| formula | symmetry | system | functional | remark | calculated VBM–CBM gap [eV] | experiment |
|---|---|---|---|---|---|---|
| dhcp Pd | P63/mmc | -0.8% uniaxial strain along [11-20] | HSE12s | - | 0.00 | unstrained Pd (phase not stated): band gap 0 eV (a metal, no gap) |
| Ca3CrZr4(AsO4)8 | I-42m | - | B3LYP | - | 3.04 | - |
| Mo5Pt4Mn | P4/mmm | - | HSE06 hybrid DFT | - | 0.00 | - |
| AgAuCu2Co2Sn2 | Pmmm | 2 + 2 superlattice | HSE06 hybrid DFT | doubtful: the cell isn't fully relaxed | 0.00 | - |
| MnCN2 | R-3m | - | r2SCAN meta-GGA | - | 1.92 | band gap 3.4 eV (powder, 295 K, N K-edge X-ray emission and absorption) |
| TlLa2I2 (thallium lanthanum iodide) | R-3m | - | r2SCAN meta-GGA | - | 0.00 | - |
| V4Co4SiGe3 | P-43m | - | HSE06 hybrid DFT | - | 1.58 | - |
| LiMg2NS | P4/mmm | - | HSE06 hybrid DFT | - | 2.85 | - |
| In2TeSe | P-6m2 | - | HSE06 hybrid DFT | - | 0.70 | - |
| TiPd2In | Fm-3m | - | HSE06 hybrid DFT | - | 0.00 | - |
| W2Ir3Ru3 | P-3m1 | - | HSE06 hybrid DFT | - | 0.00 | - |
| W2MoSe4Te2 | P3m1 | +0.75% biaxial strain in the (0001) plane | HSE06+D3 | - | 1.17 | - |
| Pu2H5 (plutonium hydride) | I41/amd | - | HSE06 hybrid DFT | - | 0.00 | - |
| CaMgF4 (calcium magnesium fluoride) | C2/c | - | HSE06 hybrid DFT | - | 9.39 | - |
| Zr2NbReS8 (zirconium niobium rhenium sulfide) | Imm2 | +0.75% uniaxial strain along [001] | r2SCAN+D3(BJ) | - | 0.00 | - |
| LaAuO3 | P21/m | - | HSE06 hybrid DFT | - | 3.34 | - |
| BaCaBe2(BO3)2F2 | P-3c1 | - | HSE06 hybrid DFT | - | 7.87 | - |
| Zr6RuCd2 | P-62m | - | SCAN | - | 0.00 | - |
| CuInCr4S8 | F-43m | - | HSE06 hybrid DFT | - | 1.84 | - |
| Na3AcS3 | R-3 | - | HSE06 hybrid DFT | - | 4.00 | - |
| monoclinic SnF2 | - | - | HSE06 hybrid DFT | - | 3.94 | - |
| intermetallic Ba2GaAl2 | C2/m | - | r2SCAN meta-GGA | - | 0.00 | - |
| Cd3HgSb4As2P2 | Cm | - | AM05 | - | 0.00 | - |
| C28H12F4N4O2S2 | P-1 | at 3 GPa | r2SCAN+D4 | - | 0.37 | - |
| CoRhP | P4/nmm | - | r2SCAN meta-GGA | - | 0.00 | - |
| Sc2VPO8 | I-4m2 | - | HSE06 hybrid DFT | - | 4.39 | ScV0.5P0.5O4 (alloy, I41/amd): band gap 3.46 eV (295 K, diffuse reflectance) |
| AgAlP2Se5S | P1 | - | DFT-LDA | - | 1.02 | - |
| InGa3P2Sb2 | C2 | - | HSE06 hybrid DFT | - | 1.23 | - |
| K2CN2 | C2/m | - | HSE06 hybrid DFT | - | 4.61 | - |
| cristobalite-type GeO2 | P41212 | -1% biaxial strain in the (100) plane | revM06 | - | 7.64 | unstrained GeO2 (rutile, P42/mnm): band gap 4.6 eV |
| K5Tl(CO3)Se3 | P-1 | - | HSE06 hybrid DFT | - | 2.52 | - |
| SrAg2SiSeS3 | P1 | - | HSE06 hybrid DFT | - | 1.53 | - |